Calculated properties

Task: estimate the r²SCAN+rVV10 result for Pb2TiO5 (space group Immm) (remark: the magnetic order is undecided).
Answer: largest site-resolved magnetic moment 0.19 Bohr magnetons, magnetic polarization J 0.11 T, magnitude of the spin polarisation of the Fermi-level density of states 21 % and energy by which FM order is favored over the best competing order 2 meV per magnetic atom

Task: estimate the r2SCAN result for tetragonal Mg₃Rh₄Ga (space group No. 123).
Answer: volume-normalised absorption cross-section of a small spherical particle in water over 400–700 nm 22 μm²/μm³ and volume-normalised absorption cross-section of a small spherical particle in water over 700–1350 nm 7.2 μm²/μm³

Q: What does r2SCAN give for Rb2TlMgF5 (space group Immm)?
A: The E_f is -2.98 eV atom⁻¹.

Q: What does r2SCAN give for rhombohedral ScTi₂Fe₉ (space group No. 166)?
A: The EFG V_zz (Sc) is 2.90 ×10²¹ V/m², the asymmetry parameter of the electric field gradient at Sc is 0.00, the magnitude of the Sc quadrupole coupling constant is 15.4 MHz, the highest zero-field quadrupole resonance frequency of the Sc nuclei is 3.30 MHz, the EFG V_zz (Ti) is 0.39 ×10²¹ V/m² and the asymmetry parameter of the electric field gradient at Ti is 0.00.

Q: What does EV93 give for Mn2CdHgS3Se (space group Pm) (remark: not the ground state)?
A: The hole eff. mass (directional harmonic avg.) is 0.369 m_e and the highest spin moment of any atom is 4.368 Bohr magnetons.

Q: What does r²SCAN+U give for rhombohedral Ni₂Rh₂O₅ (space group No. 166)?
A: The E_f is -0.95 eV atom⁻¹.

Task: estimate the r²SCAN+SOC result for negative charge carriers (e⁻) in cubic Hg₃Te₂Br₂ (space group No. 199).
Answer: maximum PF/τ at 300 K 8.6 ×10¹⁰ W/(m K² s), maximum PF/τ at 600 K 24 ×10¹⁰ W/(m K² s) and maximum PF/τ at 900 K 44 ×10¹⁰ W/(m K² s)

Task: estimate the r²SCAN+rVV10 result for monoclinic Na₂Sn₃Te₆ (space group No. 12).
Answer: DOS at E_F with SOC 0.41 per eV per atom

Task: estimate the HSE06 result for a (100)-oriented Ruddlesden-Popper strontium orthotitanate surface (5.8-Å-thick slab).
Answer: calculated band-gap energy 3.28 eV
When bulk Sr2TiO4 (I4/mmm) is measured, the band gap is 3.5 eV (powder, UV-Vis against BaSO4).

Task: estimate the r2SCAN result for a (310)-oriented β-TiPt surface (terminated by TiPt over TiPt).
Answer: E_vac − E_F 4.06 eV

Task: estimate the r2SCAN result for orthorhombic Fe₂RhCu (space group No. 65).
Answer: imaginary part of the interband dielectric function at 3 eV 15 and imaginary part of the interband dielectric function at 5 eV 7.0

Q: What does r2SCAN give for alpha-sodium molybdate?
A: The B/G ratio is 1.79, the compressional wave velocity is 5.34 km/s, the transverse wave speed c_T is 3.02 km/s, the average elastic wave velocity v_m is 3.36 km/s, the θ_Debye is 422 K and the amorphous limit of the lattice thermal conductivity is 1.1 W/(m·K).